Calculated properties

Calculations on Ag2CdSiS4 [Pc] with r2SCAN yield a volume per atom of 22 Å^3/atom.
Calculations on AuAl [Pm-3m] with LDA yield a volume per atom of 16 Å^3/atom.
With r2SCAN, we obtain for La5Ru2Bi [I4/mcm] a volume per atom of 30 Å^3/atom.
Calculations on RhSn [P213] (at 3 GPa) with PBEsol yield a volume per atom of 17 Å^3/atom. Experiment gives RhSn (P213) at ambient pressure a volume of 16.90 Å³/atom (diffraction).
Calculations on SrCu2Zn9 [I41/amd] with r2SCAN yield a volume per atom of 15 Å^3/atom.
With r2SCAN, we obtain for Sr2ZnSnO5 [Cmc21] a volume per atom of 14 Å^3/atom.
Calculations on strontium orthostannate [Cmce] with r2SCAN yield a volume per atom of 15 Å^3/atom.
Calculations on Y8Sb3AsTe4 [R-3m] with r2SCAN+rVV10 yield a volume per atom of 29 Å^3/atom.